crystal	symmetry	method	result	observed
RbU(PO<sub>4</sub>)<sub>2</sub>	P-3m1	r²SCAN+U	mean Bader charge (Rb) 0.92 e; mean Bader charge (U) 3.05 e; mean Bader charge (P) 3.87 e; mean Bader charge (O) -1.46 e	-
alpha-tellurium dioxide	P4<sub>1</sub>2<sub>1</sub>2	DD-r²SCANH	calculated smallest direct gap 4.798 eV	smallest direct gap 3.79 eV (alpha-TeO2 (paratellurite), powder, diffuse reflectance spectroscopy)